DFT results

We ran PBEsol on CoNi2Si6 [P-3m1, No. 164] (under uniaxial strain of +2.4% in the [0001] direction, other dimensions fixed) and found that its theoretical bandgap is 0.00 eV. When NbBS [R3m, No. 160] is calculated with r2SCAN+rVV10, the mass density is 5.38 g/cm3, the E_compound − E_competing phases is -43 meV atom⁻¹, the cohesive energy is 6.46 eV/atom and the electronic density of states at the Fermi level N(EF) is 0.10 per eV per atom. When TcPt3B [P3m1] is calculated with r²SCAN, the enthalpy of formation is -0.12 eV/atom. We ran PBE on CaY2Pt [Pnma] and found that its mass density is 6.00 g/cm3, its E_compound − E_competing phases is 64 meV atom⁻¹, its cohesive energy is 4.59 eV/atom and its electronic density of states at the Fermi level N(EF) is 1.02 per eV per atom. When RbInPb [P4/nmm] is calculated with r²SCAN, the mean atomic volume is 37.5 A^3/atom. When NbFe3Al6 [Pmm2, No. 25] is calculated with r²SCAN, the net magnetization is 0.00 Bohr magnetons per atom. We ran RPBE against the same mixture on YAc3Te6 [R-3c, No. 167] (compare: mixture) and found that its energy above the competing-phase mixture (RPBE) is 53 meV atom⁻¹. We ran HSE06 on Ba2IrTaO6 [Fm-3m, No. 225] and found that its theoretical bandgap is 3.30 eV. We ran r²SCAN on LiNiIn2 [Fm-3m, No. 225] and found that its mass density is 7.64 g/cm3, its E_compound − E_competing phases is 22 meV atom⁻¹, its cohesive energy is 3.03 eV/atom and its electronic density of states at the Fermi level N(EF) is 0.25 per eV per atom. We ran PBEsol on Ga2AlAs3 [I-4m2, No. 119] (uniaxial strain ∥ [100]: +2.25%) and found that its electron band mass is 0.05 m_0. We ran r2SCAN+U on MgMnCrO4 [C2/c, No. 15] and found that its site magnetic moment (max.) is 3.33 μB, its volume magnetization μ0M is 0.00 T and its E(lowest non-FM order) − E(FM) is -37 meV per magnetic atom. When Cr2S2Cl [Pnma, No. 62] is calculated with r2SCAN+rVV10, the enthalpy of formation is -1.12 eV/atom. When a (0001)-oriented slab of Pb3Sn (about 11 Å thick, with germanium in place of the outermost lead) is calculated with PBEsol, the theoretical bandgap is 0.00 eV. When La2PtGe6 [Amm2] (compare: mixture) is calculated with PBEsol against the same mixture, the ΔE vs. competing-phase mixture (PBEsol) is 59 meV atom⁻¹. We ran r²SCAN on CaMnIrO6 [Fdd2, No. 43] and found that its site magnetic moment (max.) is 2.43 μB and its volume magnetization μ0M is 0.00 T. When a neutral Pt vacancy (V(Pt)) in a sheet of SnPtSe4 (biaxial strain ε∥ = -2%, cell size 36 atoms, pure-element references) is calculated with LDA (remark: doubtful: it includes the strain energy of another functional's geometry), the formation energy E_f is 4.04 eV. In the lab, Na2CO3 (C2/m) shows a refractive index of 1.535 (powder). We ran r2SCAN, of the electrons alone, at long wavelengths on disodium carbonate (Na2CO3) [C2, No. 5] and found that its refraction index is 1.506 and its linear birefringence is 0.142. We ran AM05 on CuAu-I Ga0.5Al0.5As and found that its theoretical direct band gap is 1.039 eV. We ran MACE-MPA-0 (machine-learned potential) on TiWN [P3m1] and found that its lowest zone-centre optic mode frequency (negative when imaginary) is 71.05 cm^-1. When LuYO3 [P3m1, No. 156] is calculated with PBEsol, the reciprocal of the direction-averaged inverse hole effective mass is 0.866 m_0, the VRH shear modulus G is 47.98 GPa, the Young's modulus (Voigt–Reuss–Hill average) is 130.6 GPa, the stiffness matrix element C11 is 264.6 GPa and the stiffness matrix element C12 is 154.8 GPa. When NbGeSb [P4/nmm, No. 129] is calculated with r²SCAN, the G-modulus is 91.6 GPa and the E-modulus is 223 GPa. When Nb2VN3 [P-6m2, No. 187] is calculated with PBEsol, the c-axis resistivity scaling figure of merit (ρ0λ) is 94.28 10⁻¹⁶ Ω m². We ran r²SCAN on Rb2W4O13 [Pbcm] (remark: without LO-TO splitting) and found that its ω_max(Γ) is 968 cm^-1. We ran PBE on B2NP [P3m1, No. 156] ((0001)-plane biaxial strain: +0.75%) and found that its mean atomic volume is 9.0 A^3/atom. When Pb2Ge2S3Te3 [Cm] is calculated with PBEsol (remark: doubtful: it includes the strain energy of another functional's geometry), the enthalpy of formation is -0.13 eV/atom. In the lab, Sn3(PO4)2 (P21/c) shows a volume of 16.85 Å³/atom (diffraction). We ran r2SCAN+rVV10 on Sn3(PO4)2 [P21/c] and found that its mean atomic volume is 15.6 A^3/atom. As measured, AgF2 (Pbca) has a formation enthalpy of -360 kJ/mol (298 K). We ran r2SCAN+rVV10 on AgF2 [C2/m] and found that its enthalpy of formation is -1.26 eV/atom. We ran a learned potential, quasi-harmonic to first order, on a structure that the potential relaxed and DFT didn't on Tm2Hg4Zn3 [C2/m] and found that its direction-averaged linear CTE at 300 K (MLIP) is 18.8 10⁻⁶/K, its average Grüneisen parameter at 300 K from a machine-learning potential is 2.08 and its thermal pressure coefficient at 300 K from a machine-learning potential is 4.28 MPa/K. We ran r²SCAN on Li4ClI3 [Cm] (at 0.5 GPa) and found that its theoretical bandgap is 4.91 eV. When ZrVSi2 [P4/mmm, No. 123] is calculated with SevenNet-l3i5 (machine-learned potential), the lowest zone-centre optic mode frequency (negative when imaginary) is -97.02 cm^-1. Measurements on TiC (Fm-3m) find a volume of 10.13 Å³/atom (diffraction). We ran PBE on rock-salt TiC [Fm-3m] and found that its mean atomic volume is 10.2 A^3/atom. We ran PBE on InScN2 [R3m] and found that its lowest zone-centre optic mode frequency (negative when imaginary) is 107.9 cm^-1.